| Element | Atomic electron affinity (eV) |
|---|---|
| potassium (K) | 0.50 |
| calcium (Ca) | 0.025 |